Computed values

formula  symmetry  system  functional  remark  result  expt.
VCo3Ni4  I4/mmm  -  r2SCAN  -  resistivity times mean free path along worst axis 18.1 ×10⁻¹⁶ Ω m²; spin polarisation of current -3 %  -
Cs(NH3)2Se  Cmcm  -  r²SCAN+rVV10  -  nearest neighbours (N–H) 1.02 Å; nearest neighbours (H–Se) 2.72 Å; nearest neighbours (Cs–N) 3.32 Å  -
Ag2TeI4  I4/m  -1.6% biaxial strain parallel to (100)  PBEsol  -  lowest optical phonon at the zone centre (negative if imaginary) 35.30 cm⁻¹  -
C10H18O2  C2  -  r²SCAN+rVV10  -  mean Bader charge (C) 0.10 e; mean Bader charge (H) 0.08 e; mean Bader charge (O) -1.20 e  -
NiCuAu  Cmcm  -  r2SCAN  -  states at the Fermi level 0.58 per eV per atom  -
RbMn4(PO4)3  Pnnm  -  r²SCAN+U  -  magnetic moment 0.00 μB per atom  -
CaAlSiH  P3m1  -  r2SCAN  -  elastic constant (C11) 158 GPa; elastic constant (C12) 49.8 GPa; elastic constant (C13) 23.6 GPa; elastic constant (C33) 68.7 GPa; elastic constant (C44) 38.9 GPa; elastic constant (C14) -13.1 GPa  -
Na2TlAsS4  Pmn21  -  r²SCAN+rVV10  -  electrons per atom (filled shells, S 3p) 4.7; band centre from the valence band top (filled shells, S 3p) -1.82 eV  -
PuPtGe  Imm2  -  HSE06  -  computed band gap 0.00 eV  -
Fe6BeGa  I41/amd  -  PBEsol  -  largest atomic moment 2.16 μB; magnetisation 1.59 T; size of the spin polarisation at Fermi level 3 %; lead of parallel spins over the best other order 19 meV per magnetic atom  -
Hf2TaCN  R3m  lattice parameters set to Hf2ZrCN values  PBEsol  -  phonon-limited resistivity at 300 K 44.0 μΩ cm  -
3C-SiC  -  substitutional Cr impurity at the Si site  r²SCAN, against HSE06's band edges  -  defect's donor level, below the conduction-band bottom 1.64 eV; defect's deepest level, from the nearer band edge 0.59 eV; peak of the defect's emission 1.30 eV  -
HfPd8  I4/mmm  -  mBEEF  -  density of states within about 0.2 eV of the Fermi level 0.899 states/eV per atom  -
ScNbPd14  P4/mmm  -  r2SCAN  -  formation energy -0.36 eV per atom  -
C14H12N2O5S  P21  -  r²SCAN+rVV10  -  field gradient Vzz (S) 5.92 ×10²¹ V/m²; field gradient's asymmetry (S) 0.27; quadrupole coupling size (S) 9.94 MHz; highest NQR line (S) 5.03 MHz  -
VNiBe2  Fm-3m  (211) facet  PBEsol  -  surface energy 2.76 J/m²  -
La2Ir4SnAs3  P-4m2  -  r2SCAN  -  electrons per atom (filled shells, Sn 5s) 1.3; band centre from the Fermi level (filled shells, Sn 5s) -8.10 eV; electrons per atom (filled shells, Sn 5p) 2.5; band centre from the Fermi level (filled shells, Sn 5p) -3.97 eV; electrons per atom (filled shells, As 4s) 1.5; band centre from the Fermi level (filled shells, As 4s) -12.22 eV  -
CoAsS  Pmn21  Co-site vacancy, growth conditions giving the lowest defect formation energy  r²SCAN with HSE06 band edges  further charges may be stable  formation energy with Fermi level at valence band top (charge -1) 2.33 eV; formation energy with Fermi level at valence band top (charge -2) 2.74 eV; formation energy with Fermi level at valence band top (charge -3) 4.34 eV  -
ZrSiS/phosphorene monolayer  -  -  r²SCAN+rVV10 with HSE06 band edges  this method failed a lab check: a barrier's change between two contacts, against spectra  electron barrier 0.840 eV; hole barrier 0.678 eV  -
BaSrCa2Pd  P4/mmm  -  r2SCAN  -  nearest neighbours (Ca–Pd) 2.93 Å; nearest neighbours (Ba–Pd) 3.09 Å; nearest neighbours (Ba–Sr) 4.14 Å  -
SrCu2As2  I4/mmm  -  r²SCAN+rVV10  -  width of the hyperbolic range of photon energy 0.68 eV; chroma C* 8; lightness L* 73; redness a* -6; yellowness b* 6; least plasma energy over polarisations 3.52 eV  -
CsYS2O8  P-3m1  -  r²SCAN+D3(BJ)-ATM  doubtful  hole mass (harmonic mean over directions) 3.996 m_e  -
YRhTiO5  Cmc21  -  r2SCAN  -  density 5.90 g/cm³; energy above competing phases 157 meV/atom; cohesive energy 6.19 eV/atom  -
CuS2  Pnma  -  r²SCAN+rVV10  -  formation energy -0.18 eV per atom  -
Ti  Cmcm  -  r2SCAN  -  plasma frequency 3.12 eV; rms Fermi velocity 2.55 ×10⁵ m/s; resistivity times mean free path 14.1 ×10⁻¹⁶ Ω m²; lowest plasma frequency 2.94 eV; highest plasma frequency 3.25 eV; resistivity times mean free path along best axis 12.5 ×10⁻¹⁶ Ω m²  Ti (P63/mmc): plasma energy = 2.52 eV (Drude fit by eye to infrared optical constants)
ordered Ge0.75Si0.25O2  P2/m  -  PBEsol  -  shear modulus (Hill average) 148.1 GPa; Young's modulus (Hill average) 369.7 GPa; Poisson's ratio (Hill average) 0.248; longitudinal speed of sound in a polycrystal 8.782 km/s; transverse speed of sound in a polycrystal 5.082 km/s  -
CaIn2S4  I422  -  PBEsol  -  computed smallest direct gap 2.142 eV  CaIn2S4 (Fd-3m): optical gap = 2.03 eV (powder, direct, hydrothermal microspheres, UV-Vis DRS Tauc plot)
Ca2SiSe4  Ama2  -  r²SCAN+rVV10  -  electron density of states mass 0.53 m_e; effective density of conduction states at 300 K 9.8e+18 per cm³; distance to the next conduction band 0.58 eV; hole mass 1.1 m_e; hole density of states mass 1.2 m_e; effective density of valence states at 300 K 3.4e+19 per cm³  -
ScTa2Ru  Immm  -  r2SCAN  -  quadrupole coupling size (Ta) 1003 MHz; highest NQR line (Ta) 215 MHz; field gradient Vzz (Ru) -4.61 ×10²¹ V/m²; field gradient's asymmetry (Ru) 0.61; quadrupole coupling size (Ru) 51.3 MHz; highest NQR line (Ru) 14.5 MHz  -
AuBi2  Fm-3m  -  r²SCAN+rVV10  -  absorption of a small sphere in water (400 to 700 nm) 13 μm²/μm³; absorption of a small sphere in water (700 to 1350 nm) 5.3 μm²/μm³  -
ordered Mg0.2Cd0.8Te  R3m  -  HSE06 with spin–orbit coupling  -  undoped Seebeck coefficient (900 K) -603 μV/K  -
NiInGaO4  P4122  -  r²SCAN+U  -  largest atomic moment 1.70 μB; magnetisation 0.00 T; lead of parallel spins over the best other order -2.9 meV per magnetic atom  -